{"compound": "CaMnO3 (calcium manganese oxide)", "space_group": "Cmcm", "method": "r²SCAN+U", "E_form [eV atom⁻¹]": -2.5, "experiment": "CaMnO3 (Pnma): formation enthalpy = -1238 kJ/mol (powder)"}
{"compound": "bixbyite In2O3", "space_group": "Ia-3", "system": "Ba replacing In (BaIn), site 8a at 0 0 0", "method": "hybrid DFT (HSE06)", "remark": "further charges may be stable", "ZPL of the conduction-band-to-defect transition (initial charge state 0) [eV]": 1.82, "relaxation energy for electron capture in charge state 0 [eV]": 1.06, "mean phonon energy ħω for electron capture at q = 0 [meV]": 53, "lower bound on the Huang–Rhys factor S for electron capture in charge state 0": 20.0, "classical energy barrier to non-radiative electron capture by the defect in charge state 0 [eV]": 0.14, "PL peak position for radiative electron capture by the 0 charge state [eV]": 0.76}
{"compound": "Sr6Au5Sb (strontium gold antimonide)", "space_group": "Immm", "method": "DFT (r2SCAN)", "worst-axis resistivity scaling figure of merit ρ0 × λ [×10⁻¹⁶ Ω m²]": 35.9}
{"compound": "Ga2Si2O7", "space_group": "P2_1/c", "method": "hybrid DFT (HSE06)", "theoretical direct band gap [eV]": 5.87, "theoretical band gap in the presence of spin-orbit coupling [eV]": 5.83}
{"compound": "TaWCo4 intermetallic", "space_group": "P-3m1", "method": "DFT (r2SCAN)", "elastic stiffness coefficient c44 [GPa]": 97.90, "Poisson's ratio νH in the Hill approximation": 0.305, "aggregate compressional wave velocity VP [km/s]": 5.811, "transverse elastic wave velocity in the polycrystal [km/s]": 3.080, "Debye temperature from elastic constants [K]": 447.4}
{"compound": "SrNiGa2 intermetallic", "space_group": "Cmcm", "method": "DFT (r2SCAN)", "K0 [GPa]": 63}
{"compound": "Sr2AuSb", "space_group": "Fm-3m", "system": "electrons", "method": "HSE06 + SOC", "max. power factor/τ (Seebeck magnitude ≥ 100 μV/K, T = 300 K) [×10¹⁰ W/(m K² s)]": 39}
{"compound": "RuIr2Zn intermetallic", "space_group": "P4/mmm", "method": "DFT (r2SCAN)", "density of states at the Fermi energy [per eV per atom]": 0.63}
{"compound": "Mg3Ga2 intermetallic", "space_group": "R-3c", "method": "DFT (r2SCAN)", "shortest Ga–Ga bond length [angstrom]": 2.68, "dNN(Mg–Ga) [angstrom]": 2.76}
{"compound": "TaO2(110) [P4_2/mnm] on a Te(10-10) [P3_121] substrate", "method": "r²SCAN+rVV10", "remark": "this method failed a lab check: work of separation", "work of separation [J m-2]": 0.86}
{"compound": "Pb2AlNbO6", "space_group": "Fm-3m", "method": "MS0", "CBM effective mass [m0]": 0.58}
{"compound": "GeO2(100) [P4_2/mnm] deposited on LiB3O5(100) [Pna2_1]", "method": "r²SCAN+rVV10 with HSE06 band edges", "VBO (GeO2 − LiB3O5) [eV]": 0.62, "CBO (GeO2 − LiB3O5) [eV]": -4.05}
{"compound": "Ba2Ag(BO3)2", "space_group": "C2/m", "system": "at 300 K", "method": "DFT (r2SCAN)", "lattice heat conductivity [W m⁻¹ K⁻¹]": 3.0, "lattice contribution to thermal conductivity in the isotopically pure limit [W m⁻¹ K⁻¹]": 3.0, "lattice thermal conductivity at a grain size of 100 nm [W m⁻¹ K⁻¹]": 2.3, "phonon thermal diffusivity Dph [mm²/s]": 1.5, "volumetric specific heat at constant volume [MJ/(m³ K)]": 2.06, "heat-capacity-weighted anharmonic linewidth-to-frequency ratio in percent": 2.7}
{"compound": "LuFe2CrO6", "space_group": "P1", "method": "r²SCAN+U", "K0 [GPa]": 204}
{"compound": "Rb3Ca2USe6 (rubidium calcium uranium selenide)", "space_group": "C2/m", "method": "r²SCAN+rVV10 shifted to the HSE06 gap", "theoretical absorption onset relative to the band gap [eV]": 0.37, "direct-transition absorption onset at α = 10 × 10⁴ cm⁻¹ [eV]": 2.92, "direct-transition absorption coefficient α(589 nm) [per μm]": 0.00, "theoretical maximum power conversion efficiency of a 0.5 μm thick solar cell from direct absorption [%]": 6.6}
{"compound": "AgMgAsO4", "space_group": "I-4", "method": "DFT (r2SCAN)", "αe": 2.39, "electron polaron binding energy Ep [meV]": 107, "electron polaron effective mass [m0]": 0.69, "Frohlich coupling strength for holes": 11.1, "mean longitudinal optical phonon energy [meV]": 43}